FeMn2F8 [#121] was studied in r2SCAN+U, where its real dielectric function ε1(633 nm) equals 1.8 and its imaginary dielectric function ε2(633 nm) equals 0.66.
AlZnLaCa [#216] was studied in DFT (r2SCAN), where its La 5d electron count per atom (filled states) equals 2.7, its mean energy of the filled lanthanum 5d states measured from the Fermi level equals -1.86 eV, its La 4f electron count per atom (filled states) equals 0.2, its mean energy of the filled lanthanum 4f states measured from the Fermi level equals -0.85 eV, its Zn 3d electron count per atom (filled states) equals 10 and its mean energy of the filled zinc 3d states measured from the Fermi level equals -7.28 eV.
Within MACE-MPA-0 (machine-learned potential), CaAgAsO4 [#82] is found to have a volume per atom of 18.5 Å^3/atom.
PuTlKCl6 [#163] was studied in r2SCAN+rVV10, where its heat of formation equals -1.98 eV/atom.
Sn substituting for V in A15 V3Pd [Pm-3n] (1 in 24) was studied in DFT-PBEsol, where its substitutional energy equals -0.03 eV.
Zr2N2S [#164] was studied in DFT (r2SCAN), where its rms vibrational amplitude of zirconium along a single axis at T = 0 K equals 0.032 angstrom, its rms vibrational amplitude of nitrogen along a single axis at T = 0 K equals 0.051 angstrom and its rms vibrational amplitude of sulfur along a single axis at T = 0 K equals 0.049 angstrom.
Cl vacancy in CuHgSCl [Pmma] (site 2e at 0.25 0 0.06, in the growth that favours it most) was studied in r2SCAN+rVV10 with HSE06 band edges, where its defect formation energy at mid-gap equals 1.12 eV.
CuDy3SiSe7 [#173] was studied in DFT (r2SCAN) (remark: signs depend on the cell's orientation), where its piezo constant e14 equals -0.08 C m⁻², its piezo constant e15 equals -0.33 C m⁻², its piezo constant e31 equals -0.38 C m⁻² and its piezo constant e33 equals 1.57 C m⁻².
SrAuZn3 [I4mm] was studied in DFT (r2SCAN) (remark: metallic, and in good metals electrons carry most of the heat), where its B/G equals 3.91, its longitudinal sound velocity vL equals 3.33 km s⁻¹, its shear-wave speed cs equals 1.46 km s⁻¹, its vm equals 1.65 km s⁻¹, its θD equals 179 K and its κL,min equals 0.46 W/m·K.
Within r2SCAN+D3(BJ), C6H6N2O4Se [Cc] is found to have a volume per atom of 10.5 Å^3/atom.
Within r2SCAN+U, the (110) surface of Mn2Ca3Si3O12 [#88] (top layer a half-occupied layer of O, then Mn4O4, from the bulk band edges) is found to have a surface ionization potential of 5.86 eV.
Am2CaBa3O9 [#164] was studied in hybrid DFT (HSE06), where its computed direct band gap equals 3.06 eV.
C7H13Cl2N3O2 [#4] was studied in r2SCAN+rVV10 shifted to the HSE06 gap, where its n (E ∥ b, λ = 589 nm) equals 1.56, its principal refractive index at 589 nm (axis nearly normal to the ab plane) equals 1.72 and its refractive index n at 10° from [100] (λ = 589 nm) equals 1.74.
Within DFT (r2SCAN), Ca3SrTe3S [#38] is found to have a static dielectric constant of 13.2.
Ti3Zn [Pm-3n] was studied in DFT (r2SCAN), where its intraband plasma frequency equals 2.44 eV, its √⟨v_F²⟩ equals 1.91 ×10⁵ m/s and its ρ0 × λ equals 17.6 ×10⁻¹⁶ Ω m².
Rh3IrPt4 [I4/mmm] was studied in DFT (r2SCAN), where its dNN(Ir–Pt) equals 2.74 angstrom and its dNN(Rh–Pt) equals 2.74 angstrom.
Within OFR2, aluminum orthophosphate [#65] is found to have a computed energy gap of 3.13 eV. In the lab, AlPO4 (phase not stated) shows an optical gap of 8.1 eV.
CoTi3 [#194] was studied in PET-OMat-S (machine-learned potential), where its lowest zone-center optical phonon frequency (negative if imaginary) equals -142.5 1/cm.
Ga2Se2S [#9] (temperature: 600 K) was studied in DFT (r2SCAN), where its 50% thermal conductivity accumulation frequency at 100 nm grain size equals 47 1/cm and its 90% thermal conductivity accumulation frequency at 100 nm grain size equals 87 1/cm.
Holes in KNaMoO2F4 [P4/nmm] was studied in r2SCAN with spin–orbit coupling (remark: The holes are so heavy that they may hop rather than move in bands, which the calculation assumes), where its (PF/τ)_max (300 K) equals 11 ×10¹⁰ W/(m K² s), its (PF/τ)_max (600 K) equals 8.9 ×10¹⁰ W/(m K² s) and its (PF/τ)_max (900 K) equals 6.8 ×10¹⁰ W/(m K² s).
Within DFT (r2SCAN), GdLiO2 [#62] is found to have an electron density-of-states effective mass of 2.7 m₀, a conduction band effective density of states Nc at room temperature of 1.1e+20 cm^-3, an energy of the next same-spin conduction band above the lowest conduction band of 0.00 eV, an effective hole mass of 4.8 m₀, a valence-band density-of-states effective mass of 9.4 m₀ and an effective density of states in the valence band at room temperature of 7.3e+20 cm^-3.
Within hybrid DFT (HSE06), AlB2-type chromium diboride is found to have an electronic density of states near the Fermi level (within about 0.2 eV) of 0.173 states/eV per atom, a spin polarization near EF of 6.39 %, an isotropic shear modulus μ (Hill approximation) of 213.5 GPa, an E_VRH of 489.6 GPa, a second-order elastic constant C11 of 644.8 GPa and a second-order elastic constant C12 of 97.55 GPa. Measurements on it find a shear modulus of 175 GPa (single crystal, 300 K, rectangular parallelepiped resonance), a Young's modulus of 540 GPa, a C11 of 583.7 GPa (single crystal, 300 K, rectangular parallelepiped resonance) and a C12 of 117.3 GPa (single crystal, 300 K, rectangular parallelepiped resonance).
Within DFT (r2SCAN), Zn3La [#63] is found to have a width of the hyperbolic region of 0.00 eV and an average imaginary part of the interband relative permittivity (800–2500 nm) of 39.
Cd2PbAs2 [P-3m1] was studied in r2SCAN+rVV10, where its Cd-site Vzz equals 2.18 ×10²¹ V/m², its EFG asymmetry parameter η at the Cd site equals 0.00, its Pb-site Vzz equals 4.28 ×10²¹ V/m², its EFG asymmetry parameter η at the Pb site equals 0.00, its As-site Vzz equals -0.05 ×10²¹ V/m² and its EFG asymmetry parameter η at the As site equals 0.00.
Within DFT-PBEsol, ZrCuIn5 [P4/mmm] is found to have a volume per atom of 21.3 Å^3/atom.
Within HSE06 with spin–orbit coupling, Ca2ZnSbN [P4/mmm] is found to have a σa/τ (undoped, 300 K) of 30 ×10¹⁸ per Ω m s, a σa/τ (undoped, 600 K) of 30 ×10¹⁸ per Ω m s, a σa/τ (undoped, 900 K) of 31 ×10¹⁸ per Ω m s, an undoped conductivity σ along lattice vector c divided by scattering time τ at room temperature of 88 ×10¹⁸ per Ω m s, an undoped conductivity σ along lattice vector c divided by scattering time τ at 600 K of 91 ×10¹⁸ per Ω m s and an undoped conductivity σ along lattice vector c divided by scattering time τ at 900 K of 97 ×10¹⁸ per Ω m s.
The (112) surface of AlZnSbTe [#25] was studied in r2SCAN+rVV10, where its surface energy equals 0.58 J m-2.
Bi3Sn3Au8 [#12] was studied in DFT (r2SCAN), where its g(EF) equals 0.39 per eV per atom.
BaSrO4 [C2/m] (at 16 GPa) was studied in hybrid DFT (HSE06), where its computed energy gap equals 4.12 eV.
KNa4FeO4 [Pbca] was studied in r2SCAN+U, where its electron density-of-states effective mass equals 0.52 m₀, its conduction band effective density of states Nc at room temperature equals 9.4e+18 cm^-3, its energy of the next same-spin conduction band above the lowest conduction band equals 0.21 eV, its effective hole mass equals 23 m₀, its valence-band density-of-states effective mass equals 19 m₀ and its effective density of states in the valence band at room temperature equals 2.1e+21 cm^-3.
Ag2Au2CaBa [#164] (under 2 GPa) was studied in DFT (r2SCAN), where its volume per atom equals 24.8 Å^3/atom.
Zn2CoWO6 [R3] was studied in r2SCAN+U, where its maximum local spin magnetic moment μ_spin within a sphere equals 2.60 Bohr magnetons.